## dipotassium tetrabromopalladate in #139
MACE-MPA-0 (machine-learned potential) results
volume per atom: 37.7 Å³/atom
observed: K2PdBr4 (P4/mmm): volume = 33.79 Å³/atom (diffraction)

## Ir5Rh4 in #139
r2SCAN results
worst-axis ρ_0λ: 5.04 ×10⁻¹⁶ Ω m²

## TlBO2 in P41
r2SCAN results
volume per atom: 16.2 Å³/atom
observed: volume = 15.91 Å³/atom (diffraction)

## Ba3Zr2O7 in I4/mmm, Zr on Ba's site, site 4e at 0 0 0.19
DD-RSH-CAM results
remark: further charges may be stable
trap level E_t − E_v (+2/+1): 5.09 eV
trap depth E_c − E_t (+2/+1): 0.84 eV
trap level E_t − E_v (+1/0): 5.29 eV
donor ionization energy (+1/0): 0.64 eV

## amorphous Hf91Zr9 oxynitride with 47% N
r2SCAN+rVV10 results
remark: a learned potential made the glass
mass density (ρ): 9.596 g cm⁻³
tensile modulus: 164.365 GPa
average cation coordination number: 5.920
average bond length: 2.138 angstrom
formation energy E_f: -2.747 eV/atom

## a-HfO2–MgO (50 mol% HfO2, 50 mol% MgO)
r2SCAN+rVV10 results
remark: a learned potential made the glass
mass density (ρ): 6.984 g cm⁻³
tensile modulus: 134.204 GPa
average cation coordination number: 5.542
average bond length: 2.067 angstrom
formation energy E_f: -3.385 eV/atom

## B2 PtSc
HSEsol results
ΔH_f: -1.35 eV/atom
observed: formation enthalpy = -209.6 kJ/mol

## AlTa7N8 in Fm-3m
r2SCAN results
color coordinate L*: 92
a* coordinate in CIELAB color space: 0.00
CIELAB b* (+ yellow, − blue): 6
chroma in the CIE L*a*b* colour space: 6

## Al2MnV in #123, (001) in-plane biaxial strain of -3%
PBEsol results
magnetic moment: 0.65 μB per atom

## La2Sn3Zn5 in #115
PET-OMat-S (machine-learned potential) results
volume per atom: 23.4 Å³/atom

## orthorhombic sodium perchlorate
r2SCAN results
vibrational contribution to the free energy at 50 K: 84 meV/atom
vibrational contribution to the free energy at 100 K: 81 meV/atom
vibrational contribution to the free energy at 200 K: 68 meV/atom
vibrational contribution to the free energy at 298 K: 48 meV/atom
vibrational contribution to the free energy at 600 K: -47 meV/atom
vibrational contribution to the free energy at 1000 K: -223 meV/atom

## ordered RuAs1.5P0.5 in #6
r2SCAN results
remark: without LO-TO splitting
top zone-centre optical mode: 413 1/cm